DFT results

LiCuSb2S4 (space group P21/m) by r²SCAN+rVV10 → volume 21.2 Å³ per atom
TiAl3-type TaGa3 by DFT-PBEsol → formation energy -0.23 eV per atom
LaAgAl2 (space group R-3m) by DFT-PBEsol → volume 20.6 Å³ per atom
Ba2YPaO6 (space group Fm-3m) by r²SCAN, of the electrons alone, at long wavelengths → refractive index 2.010, birefringence 0.000
MgMnI4 (space group R-3m) by r²SCAN+rVV10 → electrons' least distance to the next band, among the states near their edge 0.22 eV, holes' least distance to the next band, among the states near their edge 0.01 eV
stishovite (silicon(IV) oxide) (space group P42/mnm) by HSE06@PBE → computed band gap 7.54 eV [measured: optical gap = 8.75 eV (single crystal, 290 K, optical absorption threshold)]
LiInSe2 (LISe) (space group Pna21) by hybrid DFT (HSE06) → computed least direct gap 2.66 eV [measured: band gap = 2.85 eV]
CsBF4 (cesium fluoroborate) (space group F-43m) by DFT-PBE → computed band gap 7.17 eV
ScCu4Sn (space group F-43m) by DFT (r2SCAN) → net magnetic moment 0.00 μB per atom
hexagonal rhodium monoboride by DFT (r2SCAN) → density 9.35 g/cm³, energy above competing phases -64 meV/atom, cohesive energy 6.25 eV/atom, states at Fermi level 0.13 per eV per atom
Zn4SeS3 (space group P-43m) by DFT-PBE → energy of mixing from ZnSe and ZnS in the F-43m structure 7.911 meV/atom
Ti2WMo3Re4 (space group R-3m) by r²SCAN, for the best-conducting or the mean polarisation → energy of the lowest plasmon for the best-conducting or the mean polarisation 12.68 eV
Li3Ni7Zn2B6 (space group C222) by DFT (r2SCAN) → formation energy -0.31 eV per atom
zinc-blende gallium monoarsenide, under biaxial strain of -4.5% in the (111) plane by DFT-PBEsol → volume 21.2 Å³ per atom [measured: unstrained GaAs (F-43m): volume = 22.59 Å³/atom (diffraction)]
rock-salt scandium monophosphide (space group Fm-3m) by DFT (r2SCAN) → Drude plasma energy (mean over directions) 2.680 eV, resistivity times mean free path, ρλ (mean over directions) 49.81 10⁻¹⁶ Ω m², Poisson's ratio (Hill average) 0.222, longitudinal speed of sound in a polycrystal 7.645 km/s, transverse speed of sound in a polycrystal 4.572 km/s, elastic Debye temperature 566.5 K
Tl2ZnF4 (space group I4/mmm) by hybrid DFT (HSE06) → computed least direct gap 4.93 eV, density 7.42 g/cm³, energy above competing phases -5 meV/atom
PtRu2 (space group P-3m1) by DFT (LDA) → computed band gap 0.00 eV
α-zirconium by DFT-PBE → volume 23.4 Å³ per atom [measured: volume = 23.28 Å³/atom (diffraction)]
K2Pb2O3 (space group I213) by DFT (r2SCAN) → volume 21.5 Å³ per atom [measured: volume = 21.31 Å³/atom (diffraction)]
NaAu4Hg (space group F-43m) by DFT (r2SCAN) → volume 20.0 Å³ per atom
NaMn2F7 (space group C2/c) by DFT-PBE → largest atomic moment 3.36 μB, magnetisation 0.62 T, size of the spin polarisation at Fermi level 100 %, lead of parallel spins over the best other order 8 meV per magnetic atom
VV⁰ in 3C-SiC at (+0.4, −2, −2)% strain by PBE (216 sites) → zero-field splitting D 1020 MHz, rhombic splitting E 0.407 MHz, contact coupling a of ¹³C at C1 61.1 MHz, dipolar coupling b of ¹³C at C1 20.8 MHz
Ta2WRu (space group P4/mmm) by MACE-MPA-0 (machine-learned potential) → elastic constant C44 104.4 GPa, Poisson's ratio (Hill average) 0.321, longitudinal speed of sound in a polycrystal 5.211 km/s, transverse speed of sound in a polycrystal 2.677 km/s, elastic Debye temperature 350.3 K
Gd6TeO12 (space group R-3) by DFT (r2SCAN) → largest atomic moment 6.83 μB, magnetisation 0.00 T, lead of parallel spins over the best other order -5 meV per magnetic atom